Calculated properties

Sc3MnAl3Ge2 (P-62m) by r2SCAN meta-GGA => Al NQCC (absolute value) 6.88 MHz, highest nuclear quadrupole resonance frequency of aluminum 1.96 MHz, electric field gradient (EFG) Vzz at germanium nuclei -5.78 ×10²¹ V/m², EFG asymmetry parameter η at the Ge site 0.00, Ge NQCC (absolute value) 27.4 MHz, highest nuclear quadrupole resonance frequency of germanium 4.57 MHz
CaIrP (Pmc21) by r2SCAN meta-GGA => formation energy from the elements -1.07 eV per atom
Na4Y2ScInS8 (No. 12) by r2SCAN meta-GGA => shortest bond length from Y to its first coordination sphere 2.720 Å, distance from Y to its farthest first-shell neighbor 2.733 Å
strontium chromium oxide (SrCrO4) (No. 14) by PBE0 => unit-cell parameter a 6.753 Å, b 7.414 Å, lattice parameter c 8.603 Å, β 126.18 deg [experimental value: a = 7.065, b = 7.376, c = 6.741 Å (monazite-type, P21/n setting, powder XRD, on the paper's own axes)]
strontium cadmium hydride (Sr2CdH6) (No. 225) by r²SCAN+D3(BJ) => effective mass of electrons 0.46 m₀
TiNb2Pt4Al intermetallic (No. 166) by optB88-vdW => electronic density of states near the Fermi level (within about 0.2 eV) 0.771 states/eV per atom
calcium manganese selenide (CaMnSe2) (No. 166), T = 600 K by r2SCAN meta-GGA => frequency ω at which the normalized cumulative κL of 100 nm grains reaches 50% 80 1/cm, frequency ω at which the normalized cumulative κL of 100 nm grains reaches 90% 152 1/cm
Mg2HgCdS4 (I-42m), (102) surface, ending in Mg2HgCdS4 over Mg2HgCdS4 by r2SCAN meta-GGA => scalar surface stress ½ Tr f (positive if tensile) 0.1 N/m
cesium yttrium tin chloride (CsYSnCl6) (No. 149), biaxially strained by -1.5% in the (0001) plane by r²SCAN+SOC => ΔE vs. the undeformed cell 1.339 meV per atom, average in-plane stress (σxx + σyy)/2 (tensile > 0) -0.376 GPa
zirconium niobium carbide (ZrNb2C3) (No. 71) by r²SCAN+DMFT at 600 K with a fixed double counting, paramagnetic => energy gap from paramagnetic DMFT 0.0 eV, m*/m_band (DMFT) 1.04, largest instantaneous local magnetic moment along one axis from DMFT 1.64 μ_B, largest long-lived local moment of the paramagnet along a single axis from dynamical mean-field theory 0.07 μ_B
MoCrFe intermetallic (No. 166) by r2SCAN meta-GGA => electric field gradient (EFG) Vzz at iron nuclei -3.21 ×10²¹ V/m², EFG asymmetry parameter η at the Fe site 0.17
La2MgCSb (P4/mmm) by r2SCAN meta-GGA => mean atomic volume 24.9 Å³ per atom
bismuth iridium telluride (BiIrTe) (No. 14) by r²SCAN+rVV10 => resistivity × MFP, worst axis 117 ×10⁻¹⁶ Ω m²
Si-I, O at an interstitial site neighboring a Bi substitutional by HSE06 hybrid DFT => net spin moment at charge +1 0 μ_B
tantalum disulfide (0001) on strontium selenide (100) by r²SCAN+rVV10 with HSE06 band edges (remark: this method failed a lab check: a barrier's change between two metals on one substrate) => n-type Schottky barrier height 2.77 eV, p-type Schottky barrier height 0.173 eV
FeGeTe3 (No. 31) by r²SCAN+rVV10 => density 7.00 g/cm^3, energy above the lowest-energy combination of other phases 32 meV per atom, cohesive energy 3.36 eV per atom
Cs2NaInCl6 (Fm-3m) by r²SCAN+rVV10 shifted to the HSE06 gap => absorption threshold for vertical transitions at α = 10 μm⁻¹ 5.77 eV, absorption coefficient at 589 nm from direct transitions 0.00 per μm, limiting efficiency of a 0.5-micrometre-thick solar cell based on the direct absorption spectrum 0.0 %
strontium silver arsenide (SrAg6As2) (No. 123), under an applied pressure of 3 GPa by TPSS => electronic density of states near the Fermi level (within about 0.2 eV) 0.342 states/eV per atom
Ti6MoWFe4 (I4/mmm) by MACE-MPA-0 (machine-learned potential) => speed of sound (shear waves, polycrystal) 2.932 km/s, Debye temperature ΘD from the average sound velocity 405.9 K
mercury cadmium indium iodide (HgCdIn2I4) (No. 12) by r²SCAN+rVV10 => Cd–I nearest-neighbor distance 2.95 Å, Hg–In nearest-neighbor distance 3.26 Å
niobium tungsten ruthenium silicide (NbWRu6Si4) (No. 139), under an applied pressure of 2 GPa by DFT-LDA => electronic density of states near the Fermi level (within about 0.4 eV) 0.501 states/eV per atom
palladium platinum antimonide (PdPt4Sb2) (No. 123) by r2SCAN meta-GGA => average interband dielectric loss factor ε″ over the 800–2500 nm band 33
NaHg2O2I (No. 180) by r2SCAN meta-GGA => Hg 5d orbital occupancy per atom 9.7, normalized first moment of the occupied Hg 5d projected density of states about the VBM -5.87 eV, O 2p orbital occupancy per atom 5.1, normalized first moment of the occupied O 2p projected density of states about the VBM -2.41 eV, I 5p orbital occupancy per atom 5.7, normalized first moment of the occupied I 5p projected density of states about the VBM -1.21 eV
layered perovskite Ca3Ti2O7 by PBE0 => theoretical band-gap energy 4.86 eV [experimental value: band gap 3.94 eV (single crystal, 300 K, optical absorption)]
ilmenite CdSnO3 by DD-RSH-CAM => theoretical minimum direct band gap 3.705 eV [experimental value: band gap 3.07 eV (ilmenite)]
FePS (No. 10) by r2SCAN meta-GGA => DOS at EF 0.098 per eV per atom
Ti2FeIr9 intermetallic (No. 123) by r2SCAN meta-GGA => iron site moment 3.22 μ_B
iridium sulfide (Ir2S3) (No. 60) by r2SCAN meta-GGA => Ir 5d orbital occupancy per atom 7.6, normalized first moment of the occupied Ir 5d projected density of states about the VBM -3.17 eV, S 3p orbital occupancy per atom 4.4, normalized first moment of the occupied S 3p projected density of states about the VBM -4.89 eV
Ca8La8Co7CrNb8O48 (No. 1) by r²SCAN+U => theoretical band-gap energy 0.56 eV
Zn2OS (No. 122), (110) surface plane, top layer Zn, then OS, from the bulk band edges by HSE06 hybrid DFT => E_vac − E_CBM 4.16 eV
lanthanum fluoride (LaF3) (No. 59) by r2SCAN meta-GGA => electron Fröhlich coupling constant 11.3, Fröhlich α (holes) 9.93, averaged LO-phonon energy ELO 50 meV
Ti2Ni-type Hf2Rh by r2SCAN meta-GGA => theoretical band-gap energy 0.00 eV [experimental value: band gap 0 eV (Ti2Ni type, a metal, no gap)]